DFT results

We ran r²SCAN on rhombohedral LuLi₃O₃ (R3̄, no. 148) and found that its r2SCAN phonon thermal conductivity in the a direction at 300 K from Boltzmann transport theory is 4.77 W/mK, its κ_lat,b (300 K, BTE, r2SCAN) is 4.77 W/mK, its lattice contribution to the c-axis thermal conductivity at 300 K from Boltzmann transport theory at the r2SCAN level is 4.02 W/mK, its r2SCAN BTE mean free path Λ_50 at 50% thermal conductivity accumulation at 300 K is 51.2 nm, its r2SCAN-BTE orientationally averaged lattice thermal conductivity at 300 K in the isotopically pure limit is 4.53 W/mK and its relative weight of four-phonon processes in the scattering of heat-conducting phonons at 300 K (r2SCAN Boltzmann transport) is 5.1 %. When PtSnO4 (I41md) is calculated with r²SCAN, the r2SCAN phonon thermal conductivity in the a direction at 300 K from Boltzmann transport theory is 16.66 W/mK, the κ_lat,b (300 K, BTE, r2SCAN) is 16.66 W/mK, the lattice contribution to the c-axis thermal conductivity at 300 K from Boltzmann transport theory at the r2SCAN level is 24.82 W/mK, the r2SCAN BTE mean free path Λ_50 at 50% thermal conductivity accumulation at 300 K is 58.7 nm, the r2SCAN-BTE orientationally averaged lattice thermal conductivity at 300 K in the isotopically pure limit is 19.69 W/mK and the relative weight of four-phonon processes in the scattering of heat-conducting phonons at 300 K (r2SCAN Boltzmann transport) is 16.1 %. We ran r²SCAN on Sc2O3 (R-3c) and found that its r2SCAN phonon thermal conductivity in the a direction at 300 K from Boltzmann transport theory is 15.54 W/mK, its κ_lat,b (300 K, BTE, r2SCAN) is 15.54 W/mK, its lattice contribution to the c-axis thermal conductivity at 300 K from Boltzmann transport theory at the r2SCAN level is 15.53 W/mK, its r2SCAN BTE mean free path Λ_50 at 50% thermal conductivity accumulation at 300 K is 50.8 nm, its r2SCAN-BTE orientationally averaged lattice thermal conductivity at 300 K in the isotopically pure limit is 15.54 W/mK and its relative weight of four-phonon processes in the scattering of heat-conducting phonons at 300 K (r2SCAN Boltzmann transport) is 3.5 %. When Sc2O3 (Ia-3) is measured, the thermal conductivity is 16.5 W/(m K) (295 K) and the thermal conductivity is 18 W/(m K) (295 K). When monoclinic Pt₂SiS₆ (C2/m, no. 12) is calculated with r2SCAN+rVV10, the r2SCAN phonon thermal conductivity in the a direction at 300 K from Boltzmann transport theory is 3.20 W/mK, the κ_lat,b (300 K, BTE, r2SCAN) is 63.77 W/mK, the lattice contribution to the c-axis thermal conductivity at 300 K from Boltzmann transport theory at the r2SCAN level is 29.33 W/mK, the r2SCAN BTE mean free path Λ_50 at 50% thermal conductivity accumulation at 300 K is 127.8 nm, the r2SCAN-BTE orientationally averaged lattice thermal conductivity at 300 K in the isotopically pure limit is 36.79 W/mK and the relative weight of four-phonon processes in the scattering of heat-conducting phonons at 300 K (r2SCAN Boltzmann transport) is 3.7 %. When triclinic V₂NiO₆ is calculated with r²SCAN (remark: without scattering by spins), the r2SCAN phonon thermal conductivity in the a direction at 300 K from Boltzmann transport theory is 6.79 W/mK, the κ_lat,b (300 K, BTE, r2SCAN) is 5.64 W/mK, the lattice contribution to the c-axis thermal conductivity at 300 K from Boltzmann transport theory at the r2SCAN level is 6.54 W/mK, the r2SCAN-BTE orientationally averaged lattice thermal conductivity at 300 K in the isotopically pure limit is 6.29 W/mK and the lattice thermal conductivity along the most conductive direction at 300 K (BTE, r2SCAN) is 7.17 W/mK. When PdSi64 (P-43m) is calculated with r²SCAN, the r2SCAN phonon thermal conductivity in the a direction at 300 K from Boltzmann transport theory is 7.67 W/mK, the κ_lat,b (300 K, BTE, r2SCAN) is 7.67 W/mK, the lattice contribution to the c-axis thermal conductivity at 300 K from Boltzmann transport theory at the r2SCAN level is 7.67 W/mK, the r2SCAN BTE mean free path Λ_50 at 50% thermal conductivity accumulation at 300 K is 11.1 nm, the r2SCAN-BTE orientationally averaged lattice thermal conductivity at 300 K in the isotopically pure limit is 7.83 W/mK and the proportion of the scattering of heat-conducting phonons due to four-phonon processes at 300 K with the r²SCAN meta-GGA is 7.1 %. We ran r²SCAN on tetragonal ZnCuAgGeTe₄ (I4̄, no. 82) (remark: without scattering by electrons) and found that its r2SCAN phonon thermal conductivity in the a direction at 300 K from Boltzmann transport theory is 3.52 W/mK, its κ_lat,b (300 K, BTE, r2SCAN) is 3.52 W/mK, its lattice contribution to the c-axis thermal conductivity at 300 K from Boltzmann transport theory at the r2SCAN level is 2.84 W/mK, its r2SCAN-BTE orientationally averaged lattice thermal conductivity at 300 K in the isotopically pure limit is 3.33 W/mK and its lattice thermal conductivity along the most conductive direction at 300 K (BTE, r2SCAN) is 3.52 W/mK. When monoclinic Mg₆SeS₅ (C2/m, no. 12) is calculated with r²SCAN, the r2SCAN phonon thermal conductivity in the a direction at 300 K from Boltzmann transport theory is 6.46 W/mK, the κ_lat,b (300 K, BTE, r2SCAN) is 6.13 W/mK, the lattice contribution to the c-axis thermal conductivity at 300 K from Boltzmann transport theory at the r2SCAN level is 6.52 W/mK, the r2SCAN BTE mean free path Λ_50 at 50% thermal conductivity accumulation at 300 K is 41.5 nm, the r2SCAN-BTE orientationally averaged lattice thermal conductivity at 300 K in the isotopically pure limit is 6.43 W/mK and the relative weight of four-phonon processes in the scattering of heat-conducting phonons at 300 K (r2SCAN Boltzmann transport) is 10.5 %. When spinel MnFe2O4 (Fd-3m) is calculated with r²SCAN (remark: without scattering by electrons or spins), the r2SCAN phonon thermal conductivity in the a direction at 300 K from Boltzmann transport theory is 12.35 W/mK, the κ_lat,b (300 K, BTE, r2SCAN) is 12.35 W/mK, the lattice contribution to the c-axis thermal conductivity at 300 K from Boltzmann transport theory at the r2SCAN level is 12.35 W/mK, the r2SCAN-BTE orientationally averaged lattice thermal conductivity at 300 K in the isotopically pure limit is 12.37 W/mK and the lattice thermal conductivity along the most conductive direction at 300 K (BTE, r2SCAN) is 12.35 W/mK. We ran r2SCAN+rVV10 on rhombohedral Cd₅SeS₄ (R3m, no. 160) and found that its r2SCAN phonon thermal conductivity in the a direction at 300 K from Boltzmann transport theory is 6.64 W/mK, its κ_lat,b (300 K, BTE, r2SCAN) is 6.64 W/mK, its lattice contribution to the c-axis thermal conductivity at 300 K from Boltzmann transport theory at the r2SCAN level is 5.09 W/mK, its r2SCAN BTE mean free path Λ_50 at 50% thermal conductivity accumulation at 300 K is 85.2 nm, its r2SCAN-BTE orientationally averaged lattice thermal conductivity at 300 K in the isotopically pure limit is 6.30 W/mK and its relative weight of four-phonon processes in the scattering of heat-conducting phonons at 300 K (r2SCAN Boltzmann transport) is 37.0 %. When rhombohedral Ca₆N₂Te₃ (R3̄c, no. 167) is calculated with r2SCAN+rVV10, the r2SCAN phonon thermal conductivity in the a direction at 300 K from Boltzmann transport theory is 2.21 W/mK, the κ_lat,b (300 K, BTE, r2SCAN) is 2.21 W/mK, the lattice contribution to the c-axis thermal conductivity at 300 K from Boltzmann transport theory at the r2SCAN level is 3.38 W/mK, the r2SCAN BTE mean free path Λ_50 at 50% thermal conductivity accumulation at 300 K is 34.2 nm, the r2SCAN-BTE orientationally averaged lattice thermal conductivity at 300 K in the isotopically pure limit is 2.63 W/mK and the relative weight of four-phonon processes in the scattering of heat-conducting phonons at 300 K (r2SCAN Boltzmann transport) is 5.5 %. We ran r²SCAN on trigonal LuLiTe₂ (P3m1, no. 156) and found that its r2SCAN phonon thermal conductivity in the a direction at 300 K from Boltzmann transport theory is 5.18 W/mK, its κ_lat,b (300 K, BTE, r2SCAN) is 5.18 W/mK, its lattice contribution to the c-axis thermal conductivity at 300 K from Boltzmann transport theory at the r2SCAN level is 3.07 W/mK, its r2SCAN BTE mean free path Λ_50 at 50% thermal conductivity accumulation at 300 K is 63.8 nm, its r2SCAN-BTE orientationally averaged lattice thermal conductivity at 300 K in the isotopically pure limit is 4.52 W/mK and its relative weight of four-phonon processes in the scattering of heat-conducting phonons at 300 K (r2SCAN Boltzmann transport) is 11.0 %. We ran r2SCAN+rVV10 on orpiment (As₂S₃) and found that its r2SCAN phonon thermal conductivity in the a direction at 300 K from Boltzmann transport theory is 2.96 W/mK, its κ_lat,b (300 K, BTE, r2SCAN) is 0.96 W/mK, its lattice contribution to the c-axis thermal conductivity at 300 K from Boltzmann transport theory at the r2SCAN level is 6.01 W/mK, its r2SCAN BTE mean free path Λ_50 at 50% thermal conductivity accumulation at 300 K is 24.0 nm, its r2SCAN-BTE orientationally averaged lattice thermal conductivity at 300 K in the isotopically pure limit is 3.43 W/mK and its relative weight of four-phonon processes in the scattering of heat-conducting phonons at 300 K (r2SCAN Boltzmann transport) is 8.4 %. Measurements on As2S3 (amorphous) find a thermal conductivity of 0.16 W/(m K) (283 K). Measurements on As2S3 (amorphous, glass) find a thermal conductivity of 0.17 W/(m K). When hexagonal WYB₄ (P6/mmm, no. 191) is calculated with r²SCAN (remark: without scattering by electrons; metallic, and in good metals electrons carry most of the heat; the lattice part leaves out scattering by electrons, so may be too high), the r2SCAN phonon thermal conductivity in the a direction at 300 K from Boltzmann transport theory is 47.48 W/mK, the κ_lat,b (300 K, BTE, r2SCAN) is 47.48 W/mK, the lattice contribution to the c-axis thermal conductivity at 300 K from Boltzmann transport theory at the r2SCAN level is 15.82 W/mK, the r2SCAN-BTE orientationally averaged lattice thermal conductivity at 300 K in the isotopically pure limit is 41.46 W/mK and the lattice thermal conductivity along the most conductive direction at 300 K (BTE, r2SCAN) is 47.48 W/mK. We ran r²SCAN on monoclinic NbCuCs₂Te₄ (C2, no. 5) and found that its r2SCAN phonon thermal conductivity in the a direction at 300 K from Boltzmann transport theory is 0.38 W/mK, its κ_lat,b (300 K, BTE, r2SCAN) is 0.21 W/mK, its lattice contribution to the c-axis thermal conductivity at 300 K from Boltzmann transport theory at the r2SCAN level is 0.87 W/mK, its r2SCAN BTE mean free path Λ_50 at 50% thermal conductivity accumulation at 300 K is 11.5 nm, its r2SCAN-BTE orientationally averaged lattice thermal conductivity at 300 K in the isotopically pure limit is 0.48 W/mK and its relative weight of four-phonon processes in the scattering of heat-conducting phonons at 300 K (r2SCAN Boltzmann transport) is 15.1 %. We ran r²SCAN on pyroxene-type GaBiO₃ and found that its r2SCAN phonon thermal conductivity in the a direction at 300 K from Boltzmann transport theory is 4.00 W/mK, its κ_lat,b (300 K, BTE, r2SCAN) is 3.07 W/mK, its lattice contribution to the c-axis thermal conductivity at 300 K from Boltzmann transport theory at the r2SCAN level is 1.88 W/mK, its r2SCAN BTE mean free path Λ_50 at 50% thermal conductivity accumulation at 300 K is 12.7 nm, its r2SCAN-BTE orientationally averaged lattice thermal conductivity at 300 K in the isotopically pure limit is 2.99 W/mK and its relative weight of four-phonon processes in the scattering of heat-conducting phonons at 300 K (r2SCAN Boltzmann transport) is 12.5 %. When SrZnAsF (P4/nmm) is calculated with r²SCAN, the r2SCAN phonon thermal conductivity in the a direction at 300 K from Boltzmann transport theory is 4.86 W/mK, the κ_lat,b (300 K, BTE, r2SCAN) is 4.86 W/mK, the lattice contribution to the c-axis thermal conductivity at 300 K from Boltzmann transport theory at the r2SCAN level is 2.96 W/mK, the r2SCAN BTE mean free path Λ_50 at 50% thermal conductivity accumulation at 300 K is 22.8 nm, the r2SCAN-BTE orientationally averaged lattice thermal conductivity at 300 K in the isotopically pure limit is 4.25 W/mK and the relative weight of four-phonon processes in the scattering of heat-conducting phonons at 300 K (r2SCAN Boltzmann transport) is 8.0 %. We ran r²SCAN on stillwellite-type NdSiBO₅ (P3₁, no. 144) and found that its r2SCAN phonon thermal conductivity in the a direction at 300 K from Boltzmann transport theory is 3.79 W/mK, its κ_lat,b (300 K, BTE, r2SCAN) is 3.79 W/mK, its lattice contribution to the c-axis thermal conductivity at 300 K from Boltzmann transport theory at the r2SCAN level is 6.14 W/mK, its r2SCAN BTE mean free path Λ_50 at 50% thermal conductivity accumulation at 300 K is 51.3 nm, its r2SCAN-BTE orientationally averaged lattice thermal conductivity at 300 K in the isotopically pure limit is 4.62 W/mK and its relative weight of four-phonon processes in the scattering of heat-conducting phonons at 300 K (r2SCAN Boltzmann transport) is 4.7 %. We ran r²SCAN on orthorhombic UCrO₄ (Pbcn, no. 60) (remark: without scattering by spins) and found that its r2SCAN phonon thermal conductivity in the a direction at 300 K from Boltzmann transport theory is 12.77 W/mK, its κ_lat,b (300 K, BTE, r2SCAN) is 7.07 W/mK, its lattice contribution to the c-axis thermal conductivity at 300 K from Boltzmann transport theory at the r2SCAN level is 11.51 W/mK, its r2SCAN-BTE orientationally averaged lattice thermal conductivity at 300 K in the isotopically pure limit is 10.50 W/mK and its lattice thermal conductivity along the most conductive direction at 300 K (BTE, r2SCAN) is 12.77 W/mK. We ran r²SCAN on PbHg2O4 (C2/m) and found that its r2SCAN phonon thermal conductivity in the a direction at 300 K from Boltzmann transport theory is 10.37 W/mK, its κ_lat,b (300 K, BTE, r2SCAN) is 5.78 W/mK, its lattice contribution to the c-axis thermal conductivity at 300 K from Boltzmann transport theory at the r2SCAN level is 4.71 W/mK, its r2SCAN BTE mean free path Λ_50 at 50% thermal conductivity accumulation at 300 K is 35.4 nm, its r2SCAN-BTE orientationally averaged lattice thermal conductivity at 300 K in the isotopically pure limit is 6.60 W/mK and its relative weight of four-phonon processes in the scattering of heat-conducting phonons at 300 K (r2SCAN Boltzmann transport) is 9.8 %. When fluoborite (Mg₃BO₃F₃) is calculated with r²SCAN, the r2SCAN phonon thermal conductivity in the a direction at 300 K from Boltzmann transport theory is 8.64 W/mK, the κ_lat,b (300 K, BTE, r2SCAN) is 8.64 W/mK, the lattice contribution to the c-axis thermal conductivity at 300 K from Boltzmann transport theory at the r2SCAN level is 21.87 W/mK, the r2SCAN BTE mean free path Λ_50 at 50% thermal conductivity accumulation at 300 K is 23.8 nm, the r2SCAN-BTE orientationally averaged lattice thermal conductivity at 300 K in the isotopically pure limit is 13.38 W/mK and the relative weight of four-phonon processes in the scattering of heat-conducting phonons at 300 K (r2SCAN Boltzmann transport) is 5.7 %. We ran r²SCAN on Ca2ZnO3 (P-3m1) and found that its r2SCAN phonon thermal conductivity in the a direction at 300 K from Boltzmann transport theory is 3.57 W/mK, its κ_lat,b (300 K, BTE, r2SCAN) is 3.57 W/mK, its lattice contribution to the c-axis thermal conductivity at 300 K from Boltzmann transport theory at the r2SCAN level is 1.92 W/mK, its r2SCAN BTE mean free path Λ_50 at 50% thermal conductivity accumulation at 300 K is 2.3 nm, its r2SCAN-BTE orientationally averaged lattice thermal conductivity at 300 K in the isotopically pure limit is 3.04 W/mK and its relative weight of four-phonon processes in the scattering of heat-conducting phonons at 300 K (r2SCAN Boltzmann transport) is 24.5 %.